DFT results

Within DFT (r2SCAN), TiVB (space group P-62m) is found to have a formation energy of -0.54 eV per atom.
Within DFT-PBEsol, ordered Hg0.5Zn0.5Te (space group R3m) is found to have a shear modulus (Hill average) of 17.61 GPa, a Young's modulus (Hill average) of 46.73 GPa, an elastic constant C11 of 71.14 GPa, an elastic constant C12 of 32.44 GPa, an elastic constant C13 of 29.61 GPa and an elastic constant C33 of 79.79 GPa.
Ba3H4Cl (space group R3) was studied in r2SCAN+rVV10, where its density equals 4.08 g/cm³, its cohesive energy equals 3.24 eV/atom and its states at Fermi level equals 0.187 per eV per atom.
Within r2SCAN+rVV10, SrZnBi2 intermetallic (space group I4/mmm) is found to have a net magnetic moment of 0.00 μB per atom.
Within r2SCAN, harmonic, RbBaBi (space group Pnma) (element: Ba) is found to have a root-mean-square displacement of Ba along one axis at 298 K by r2SCAN of 0.154 Å.
Within r2SCAN+rVV10, Re3Te2S2Cl (space group P-1) is found to have an exfoliation energy of 20.4 meV/Å².
ordered Hf0.25Zr0.5Ti0.25N (space group P4/mmm) was studied in DFT-PBE, where its formation energy equals -1.72 eV per atom.
Cs2GeBr6 (space group Fm-3m) was studied in r2SCAN+rVV10, where its density equals 4.53 g/cm³, its energy above competing phases equals -20 meV/atom and its cohesive energy equals 2.92 eV/atom.
A (11-20) thin film of Ga2NAs (ca. 7 Å thick, in the ordered crystal's own setting) was studied in r2SCAN+rVV10, where its electron affinity equals 4.34 eV.
Within hybrid DFT (HSE06), wurtzite CdS (space group P6_3mc) is found to have a computed least direct gap of 2.19 eV. In experiments on it, the band gap is 2.42 eV (bulk).
Within DFT-PBE, ferroelectric NaNO2 (shear strain of +2.25% between the [010] and [100] directions) is found to have an energy relative to the unstrained cell of 0.281 meV/atom and a shear stress of 0.222 GPa.
Within r2SCAN+rVV10, K2CuCl2F2 (space group Cmce) is found to have a density of 3.06 g/cm³, an energy above competing phases of -17 meV/atom and a cohesive energy of 3.65 eV/atom.
tetragonal Pt2Si (2.5 GPa) was studied in DFT-PBEsol, where its volume equals 15.1 Å³ per atom. In experiments on Pt2Si (I4/mmm) at ambient pressure, the volume is 15.49 Å³/atom (diffraction).
Within BLYP, CaSn (space group Cmcm) (remark: doubtful) is found to have a mean Fermi velocity of 3.810 10⁵ m/s.
ScGaAlN3 (space group P3m1) was studied in DFT (LDA), where its lowest optical phonon at the zone centre (negative if imaginary) equals 152.9 cm⁻¹.
Tl2PoSe4 (space group Pmc2_1) was studied in r2SCAN+rVV10, where its density equals 7.40 g/cm³, its energy above competing phases equals 21 meV/atom and its cohesive energy equals 2.81 eV/atom.
Within DFT (r2SCAN), fcc Cu is found to have a volume of 11.4 Å³ per atom. When it is measured, the volume is 11.81 Å³/atom (diffraction).
rock-salt TaC (space group Fm-3m) was studied in DFT (r2SCAN), where its volume equals 11.1 Å³ per atom. Experiment gives it a volume of 11.04 Å³/atom (diffraction).
Within PET-OMAD-S (machine-learned potential), YTaO4 (yttrium tantalum oxide) (space group I4_1/amd) is found to have a shear modulus (Hill average) of 41.57 GPa, a Young's modulus (Hill average) of 113.0 GPa, an elastic constant C11 of 243.1 GPa, an elastic constant C12 of 64.95 GPa, an elastic constant C13 of 85.55 GPa and an elastic constant C33 of 252.2 GPa. In experiments on YTaO4 (P2/c), the Young's modulus is 182 GPa (film, nanoindentation).
Within DFT (r2SCAN), KBeSi (potassium beryllium silicide) (space group P-6m2) is found to have a net magnetic moment of 0.12 μB per atom.
La2Cu2O5 (lanthanum copper oxide) (space group C2/c) was studied in DFT (r2SCAN), where its volume equals 13.3 Å³ per atom. In the lab, La2Cu2O5 (Pbam) shows a volume of 12.53 Å³/atom (diffraction).
Mg(ClO4)2 (space group P2_1/c) was studied in r2SCAN+rVV10, where its density equals 2.59 g/cm³, its energy above competing phases equals 70 meV/atom and its cohesive energy equals 3.06 eV/atom. In the lab, it shows a density of 2.6 g/cm³ (given as specific gravity).
Cs2NaMoF6 (space group P-6m2) was studied in DFT (r2SCAN), where its largest atomic moment equals 1.22 μB, its magnetisation equals 0.00 T and its lead of parallel spins over the best other order equals -185 meV per magnetic atom.
KPtAs (space group P63/mmc) (no spin) was studied in DFT (r2SCAN), where its density equals 6.59 g/cm³, its cohesive energy equals 3.65 eV/atom and its states at Fermi level equals 0.74 per eV per atom.
Within DFT-PBEsol, antimony in silver at −1.5 GPa and 520 °C (remark: positive pressure is hydrostatic tension) is found to have a solute-vacancy binding energy of 0.231 eV, an exchange barrier of 0.525 eV and a solute's relaxation volume of 6.74 Å³.
Zn2FeInO5 (zinc iron indium oxide) (space group P6_3/mmc) was studied in r2SCAN+U, where its formation energy equals -1.76 eV per atom.
Ca2ScRuO6 (space group P21/c) was studied in DFT (r2SCAN), where its largest atomic moment equals 1.57 μB, its magnetisation equals 0.00 T and its lead of parallel spins over the best other order equals -40 meV per magnetic atom.
Within DFT (r2SCAN), Sc6CoBi2 intermetallic (space group P-62m) is found to have a density of 6.04 g/cm³, an energy above competing phases of 8 meV/atom, a cohesive energy of 4.22 eV/atom and a states at Fermi level of 0.60 per eV per atom.
3C-SiC (space group F-43m) (at 2 GPa) was studied in DFT-PBEsol, where its volume equals 10.2 Å³ per atom. Experimentally, SiC (F-43m) at ambient pressure has a volume of 10.35 Å³/atom (diffraction).
rock-salt LuN was studied in DFT-PBEsol (remark: without LO-TO splitting), where its highest zone-center phonon frequency equals 235 cm⁻¹. In the lab, LuN (Fm-3m) shows a highest zone-centre phonon of 273 cm⁻¹ (film, far-infrared FTIR).
Within a learned potential, which relaxed it where DFT didn't, Y9Pt4Ge (yttrium platinum germanide) (space group C2/m) is found to have a volume, as a learned potential alone relaxes it of 24.84 Å³ per atom, a formation energy, as a learned potential alone relaxes it of -0.871 eV per atom and an energy above rivals, as a learned potential alone relaxes it of 93 meV per atom.
Within RPBE, ordered Hf0.5Zr0.5C (space group P4/mmm) (superlattice, 1/1 stacking) is found to have a volume of 13.0 Å³ per atom.